Task: estimate the r²SCAN result for Ge.
Answer: B0 72 GPa
When it is measured, the bulk modulus is 75 GPa (4-coordinated).

Q: What does r²SCAN give for Ag4 Ge4 Sr3 [Immm, #71]?
A: The B0 is 58 GPa.

Task: estimate the r²SCAN result for chalcopyrite-type ZnGeP2.
Answer: B0 86 GPa
Experiment gives it a bulk modulus of 79 GPa (energy-dispersive x-ray diffraction in a diamond anvil cell).

Task: estimate the r²SCAN result for Al1 Zn3 [C2/m, #12].
Answer: B0 85 GPa